DFT results

crystal; symmetry; system; method; remark; result; lab value
KLi6TaO6; R-3m; -; r²SCAN; -; "hole Frohlich coupling 4.46; hole polaron binding 353 meV; hole polaron mass 6.7 m_e; mean longitudinal polar phonon 75 meV"; -
Pm-3m LaAlO3 (110)/P4_2/mnm ZnF2 (110) junction; -; -; r2SCAN+rVV10; -; "work of separation 1.74 J/m²; shortest distance across 1.85 Å; interface dipole -0.93 eV"; -
MgRuSb; Pnma; -; r²SCAN; -; "interband ε2 (0.5 eV) 32; interband ε2 (0.75 eV) 17; interband ε2 (1 eV) 18; interband ε2 (1.25 eV) 24; interband ε2 (1.5 eV) 23; interband ε2 (2 eV) 15"; -
DyPaSe4; C2/m; -; HSE; 4f levels left out; "theoretical least direct gap 1.97 eV; theoretical band gap with spin-orbit coupling 1.65 eV; theoretical least direct gap with spin-orbit coupling 1.79 eV"; -
Zr5Cu2Al (100); I4/mmm; film thickness 4.3 Å; HSE; -; density of states within about 0.2 eV of the Fermi level 0.882 states/eV per atom; -
SrIrGe3; I4mm; -; PBEsol with spin–orbit coupling; -; "superconducting gap 0.035 meV; London penetration depth 60 nm; coherence length 2500 nm; Sommerfeld coefficient with phonon enhancement 5.5 mJ/(K² mol of formula units); states of both spins at Fermi level 0.33 per eV per atom; plasma energy 3.9 eV"; -
C34H28CoN4O10; P-1; -; HSE; -; theoretical least direct gap 2.23 eV; -
Ba3SbP; Cmmm; -; HSE; -; theoretical band gap 0.34 eV; -
SrSc2(SeO3)4; P-1; Sr_{i}; HSE; further charges may be stable; "transition level above valence band (+2/0) 3.36 eV; transition level below conduction band (+2/0) 2.27 eV"; -
mercury(II) molybdate; P2/c; -; r²SCAN; -; volume 13.1 Å³ per atom; HgMoO4 (C2/c): volume 13.58 Å³/atom (diffraction)
Ti2SiMoC4; C2/m; -; GGA-PBEsol; -; elastic Debye temperature 884.0 K; -
ordered Ga0.2Al0.8As; P3m1; -; r²SCAN; -; electronic permittivity by r2SCAN 8.76; -
L21 MnCo2Si; -; W_{Mn}, 1-in-8 replacement; GGA-PBEsol; -; "density of states within about 0.4 eV of the Fermi level 0.533 states/eV per atom; spin polarisation near the Fermi level 9.96 %; net spin moment of the cell 38.97 μB; largest spin moment on one atom 3.030 μB"; -
BaCdAl; I4/mmm; -; HSE; -; lowest optical phonon at the zone centre (negative if imaginary) 68.21 cm⁻¹; -
ordered ZnTe0.75Se0.25; P-43m; -; r²SCAN; -; "Frohlich coupling (hole) 0.56; Frohlich coupling (electron) 0.28"; -
MgMnCoPt; P-42m; +1% biaxial strain in the (100) plane; HSE; -; theoretical band gap 0.00 eV; -
SrVO2(SeO3)F; Pbca; F on O's site, site 8c at 0.05 0.02 0.37, in the growth that favours it most; r2SCAN with HSE06 band edges; -; formation energy with Fermi level in mid gap 0.09 eV; -
La6As2PSb3; C2/m; -; r²SCAN; -; density of states within about 0.4 eV of the Fermi level 0.128 states/eV per atom; -
amorphous Si40N40O20 (at.%); -; Ge_{Si}; HSE; "this method missed its lab check in oxides; a learned potential made the glass; often inside a band"; standard deviation over sites of the vertical level above valence band (charge -1 to -2) 0.46 eV; -
Y3CuSiS7; P6_3; -; r²SCAN; -; distance to the next valence band 0.00 eV; -
NiRu2Ir2; C2/c; -; r²SCAN; -; volume 13.3 Å³ per atom; -
P-31m SrSb2O6(11-20) on P21/m TiS3(10-1); -; -; r2SCAN+rVV10; -; "work of separation 0.57 J/m²; shortest distance across 1.83 Å; interface dipole -0.33 eV"; -
Lu2TaNbSe8; C2; -; HSE; -; volume 24.2 Å³ per atom; -
YSc2HfAs4; P2/m; -; r²SCAN; -; "colour CIELAB (L*) 69; colour CIELAB (a*) -2; colour CIELAB (b*) -2; colour CIELAB (C*) 3"; -
half-Heusler HoPtSb; -; hole carriers; HSE; -; "Seebeck coefficient at 300 K (doping 1e+18 per cm³) 441 μV/K; Seebeck coefficient at 300 K (doping 1e+19 per cm³) 247 μV/K; Seebeck coefficient at 300 K (doping 1e+20 per cm³) 88 μV/K; Seebeck coefficient at 300 K (doping 1e+21 per cm³) 24 μV/K"; -
FeCo5Ga2; I4/mmm; Ge substituting for Ga, 1 in 8; r²SCAN; -; "lattice constant a 4.045 Å; lattice constant c 11.31 Å; mean distance from the doped site to its 8 nearest neighbours 2.486 Å; change in volume per atom -0.163 %"; -
Zr4VCrN6; C2/m; -; GGA-PBEsol; -; formation energy -1.47 eV per atom; -
ScGaSi; Cmcm; -; r²SCAN; -; "electrons per atom (filled shells, Si 3p) 2.9; band centre from the Fermi level (filled shells, Si 3p) -3.31 eV"; -
SrZr4(AsO4)6; R-3; -; r²SCAN; -; "electronic permittivity 3.05; ionic permittivity 8.41; refractive index 1.75; birefringence 0.002; reflectance below the gap 0.074; electronic polarisability 54.5 Å³ per formula unit"; -
TlLaSe2; R-3m; -; HSE; -; theoretical least direct gap 2.68 eV; -
Cs3RbAu2Sb2; Pm; -; r2SCAN+rVV10; -; mean electron effective mass 0.52 electron masses; -
Zr2Pd9Sb; P4/mmm; -; r²SCAN; -; "field gradient Vzz (Zr) -0.41 ×10²¹ V/m²; field gradient's asymmetry (Zr) 0.00; quadrupole coupling size (Zr) 1.74 MHz; highest NQR line (Zr) 0.523 MHz; field gradient Vzz (Sb) 5.04 ×10²¹ V/m²; field gradient's asymmetry (Sb) 0.00"; -